Calculated properties

Calculations on GaAsO4 (I-4) with PET-OMAD-S (machine-learned potential) yield a lowest Γ-point phonon frequency excluding acoustic modes (imaginary reported as negative) of 142.8 1/cm, a mean linear expansion coefficient α at 300 K of 4.061 ppm/K, a thermodynamic Grüneisen parameter γ_th at 300 K of 0.157, a constant-pressure heat capacity at 300 K of 107.94 J/(mol K) and an entropy at 298.15 K of 124.32 J/(mol K). When GaAsO4 (P3121) is measured, the heat capacity is 118.26 J/(mol K) (298 K).
With PBEsol, we obtain for Ti6In2O (Fm-3m) a lowest Γ-point phonon frequency excluding acoustic modes (imaginary reported as negative) of 116.4 1/cm, a mean linear expansion coefficient α at 300 K of 8.346 ppm/K, a thermodynamic Grüneisen parameter γ_th at 300 K of 1.460, a constant-pressure heat capacity at 300 K of 203.94 J/(mol K) and an entropy at 298.15 K of 239.76 J/(mol K).
Calculations on SbTeSe (C2/m) with PBEsol yield a lowest Γ-point phonon frequency excluding acoustic modes (imaginary reported as negative) of 44.24 1/cm, a mean linear expansion coefficient α at 300 K of 4.508 ppm/K, a thermodynamic Grüneisen parameter γ_th at 300 K of 0.181, a constant-pressure heat capacity at 300 K of 73.17 J/(mol K) and an entropy at 298.15 K of 140.07 J/(mol K).
With r²SCAN, we obtain for WB2 (R-3m) a lowest Γ-point phonon frequency excluding acoustic modes (imaginary reported as negative) of 411.6 1/cm, a mean linear expansion coefficient α at 300 K of 4.109 ppm/K, a basal-plane linear expansion coefficient α_⊥ at 300 K of 4.291 ppm/K, a linear expansion coefficient α_∥c at 300 K of 3.743 ppm/K, a thermodynamic Grüneisen parameter γ_th at 300 K of 1.411 and a constant-pressure heat capacity at 300 K of 48.15 J/(mol K). When WB2 (P63/mmc) is measured, the linear thermal expansion coefficient is 4.2 10⁻⁶/K (along c, 300 K, high-temperature X-ray powder diffraction) and the linear thermal expansion coefficient is 3.6 10⁻⁶/K (in the basal plane, 300 K, high-temperature X-ray powder diffraction).
With PBEsol, we obtain for 3R-AgAlO2 a lowest Γ-point phonon frequency excluding acoustic modes (imaginary reported as negative) of 100.2 1/cm, a mean linear expansion coefficient α at 300 K of 7.224 ppm/K, a basal-plane linear expansion coefficient α_⊥ at 300 K of 9.060 ppm/K, a linear expansion coefficient α_∥c at 300 K of 3.550 ppm/K, a thermodynamic Grüneisen parameter γ_th at 300 K of 1.306 and a constant-pressure heat capacity at 300 K of 74.24 J/(mol K).
With PET-OMAD-S (machine-learned potential), we obtain for Pt2CuAl (Pmmm) a lowest Γ-point phonon frequency excluding acoustic modes (imaginary reported as negative) of 84.73 1/cm, a mean linear expansion coefficient α at 300 K of 11.05 ppm/K, a thermodynamic Grüneisen parameter γ_th at 300 K of 2.345, a constant-pressure heat capacity at 300 K of 95.64 J/(mol K) and an entropy at 298.15 K of 135.68 J/(mol K).
Calculations on ordered Sc0.75Ga0.25N (Cmmm) with PET-OMAD-S (machine-learned potential) yield a lowest Γ-point phonon frequency excluding acoustic modes (imaginary reported as negative) of 103.4 1/cm, a mean linear expansion coefficient α at 300 K of 11.33 ppm/K, a thermodynamic Grüneisen parameter γ_th at 300 K of 2.297, a constant-pressure heat capacity at 300 K of 39.22 J/(mol K) and an entropy at 298.15 K of 34.60 J/(mol K).
With PET-OMAD-S (machine-learned potential), we obtain for ordered In0.5Al0.5N (P3m1) a lowest Γ-point phonon frequency excluding acoustic modes (imaginary reported as negative) of 136.7 1/cm, a mean linear expansion coefficient α at 300 K of 3.118 ppm/K, a basal-plane linear expansion coefficient α_⊥ at 300 K of 3.787 ppm/K, a linear expansion coefficient α_∥c at 300 K of 1.781 ppm/K, a thermodynamic Grüneisen parameter γ_th at 300 K of 0.647 and a constant-pressure heat capacity at 300 K of 35.82 J/(mol K).
Calculations on NbRuNiCu (Pmmm) with PBEsol yield a lowest Γ-point phonon frequency excluding acoustic modes (imaginary reported as negative) of 163.3 1/cm, a mean linear expansion coefficient α at 300 K of 8.500 ppm/K, a thermodynamic Grüneisen parameter γ_th at 300 K of 1.989, a constant-pressure heat capacity at 300 K of 95.48 J/(mol K) and an entropy at 298.15 K of 119.16 J/(mol K).
With r²SCAN, we obtain for quartz (SiO2) (P3221) a lowest Γ-point phonon frequency excluding acoustic modes (imaginary reported as negative) of 131.9 1/cm, a mean linear expansion coefficient α at 300 K of 10.93 ppm/K, a basal-plane linear expansion coefficient α_⊥ at 300 K of 12.43 ppm/K, a linear expansion coefficient α_∥c at 300 K of 7.919 ppm/K, a thermodynamic Grüneisen parameter γ_th at 300 K of 0.640 and a constant-pressure heat capacity at 300 K of 44.37 J/(mol K). Experimentally, it has a linear thermal expansion coefficient of 14 10⁻⁶/K (quartz, quartz sand), a linear thermal expansion coefficient of 14 10⁻⁶/K (low quartz, in the basal plane), a linear thermal expansion coefficient of 7.5 10⁻⁶/K (along c, 298.15 K, fit to critically evaluated published measurements), a Grüneisen parameter of 0.675 (quartz, 298 K) and a heat capacity of 44 J/(mol K) (α-quartz, 298 K).
With PET-OMAD-S (machine-learned potential), we obtain for otavite (CdCO3) a lowest Γ-point phonon frequency excluding acoustic modes (imaginary reported as negative) of 89.44 1/cm, a mean linear expansion coefficient α at 300 K of 10.21 ppm/K, a thermodynamic Grüneisen parameter γ_th at 300 K of 1.203, a constant-pressure heat capacity at 300 K of 82.25 J/(mol K) and an entropy at 298.15 K of 98.00 J/(mol K). In experiments on CdCO3 (R-3c), the linear thermal expansion coefficient is 18.98 10⁻⁶/K (calcite type, along c, 298 K), the heat capacity is 82.4 J/(mol K) (298 K) and the standard entropy is 105.4 J/(mol K) (298 K).
Calculations on MgCd2Sn (P4/mmm) with r²SCAN yield a lowest Γ-point phonon frequency excluding acoustic modes (imaginary reported as negative) of 59.94 1/cm, a mean linear expansion coefficient α at 300 K of 28.21 ppm/K, a thermodynamic Grüneisen parameter γ_th at 300 K of 2.488, a constant-pressure heat capacity at 300 K of 104.92 J/(mol K) and an entropy at 298.15 K of 193.92 J/(mol K).